With revTPSS, we obtain for cubanite (CuFe2S3) (Pnma) a Fe spin moment of 2.89 Bohr magnetons. In experiments on it, the ordered moment is 3.2 μB (orthorhombic cubanite, single crystal, for Fe, neutron diffraction).

Calculations on tetragonal Zr12Sn2RuO28(PO4) (I-42m) with DFT-r2SCAN yield a ΔEf of -3.18 eV/atom.